Experimental results

Q: What unit cell volume has been measured for Sr3Ti2O5F4 (I4/mmm, 28 atoms per cell, X-ray and neutron powder diffraction)?
A: 357 Å³.

Q: What unit cell volume has been measured for NdB2C2 (P4/mbm, 10 atoms per cell, diffraction)?
A: 109 Å³.

Q: What unit cell volume has been measured for ThSi2 (ThSi2 type, I41/amd, Z = 4)?
A: 245 Å³.

Task: give the experimental result for ErTl (Pm-3m, Z = 1, diffraction).
Answer: unit cell volume 51 Å³

Task: give the experimental result for BeTe (F-43m, Z = 4).
Answer: unit cell volume 177 Å³

Q: What unit cell volume has been measured for NiMnGe (MnGeNi type, hexagonal, P63/mmc, Z = 2)?
A: 77 Å³.

Q: What unit cell volume has been measured for TlF (Pma2, Z = 4, diffraction)?
A: 173 Å³.

Task: give the experimental result for Ca3SbN (Pm-3m, 5 atoms per cell, diffraction).
Answer: unit cell volume 114 Å³